Calculated properties

- Al$_{2}$GeMgN$_{4}$ (No. 121), +1.5% (100) biaxial strain: PBEsol energy relative to the unstrained cell 3.675 meV/atom, mean in-plane stress, positive in tension 3.501 GPa
- B1 silver(I) chloride, -1.6% uniaxial strain parallel to [111]: PBEsol (remark: without LO-TO splitting) highest zone-center phonon 119 cm-1 [observed: unstrained AgCl (Fm-3m): highest zone-centre phonon 105 cm⁻¹ (290 K, far-infrared reflection)]
- BrClH$_{2}$O$_{2}$Sr$_{2}$ (No. 156): HSE06 calculated band gap 5.81 eV
- half-Heusler PtSnZr, temperature: 900, bands: hse06, carriers: holes, doping: 19: AMSET without the carriers' screening of phonons (r²SCAN's bands fitted to HSE06's, with spin-orbit coupling) Seebeck coefficient with 10¹⁹ holes per cm³ at 900 K by AMSET 488 μV/K, peak power factor with holes at 900 K by AMSET 45.1 μW/(cm K²), peak power factor with holes at 900 K by AMSET along the best axis 45.1 μW/(cm K²), ratio of the best axis's peak power factor with holes at 900 K by AMSET to the worst axis's at that doping 1.0, peak figure of merit with holes at 900 K for an assumed lattice 1.80
- Aurivillius-phase Bi$_{2}$O$_{9}$W$_{2}$ (No. 60): r²SCAN highest phonon frequency 1025 cm-1, mean phonon frequency 351 cm-1, Debye temperature of the mean phonon frequency 673 K, widest phonon gap 0 cm-1, zero point energy 65.2 meV/atom, isochoric specific heat at 298 K 0.268 J/(g K)
- TiH2Br3 (P63/mmc): HSE06 sizes of the largest moments within atomic spheres (Ti) 0.78 μB
- CoO$_{4}$V (No. 12): r²SCAN+U shifted to the HSE06 gap onset of direct absorption at 1 per μm 3.32 eV, calculated onset above band gap 0.05 eV, onset of direct absorption at 10 per μm 3.58 eV, direct absorption at 589 nm 0.00 per μm, efficiency of an ideal solar cell 0.5 μm thick by direct absorption 2.1 %
- Ge$_{5}$Ho$_{2}$Rh$_{3}$ (No. 72): r²SCAN density 9.46 g/cm³, energy above competing phases 4 meV/atom, states at Fermi level 0.42 per eV per atom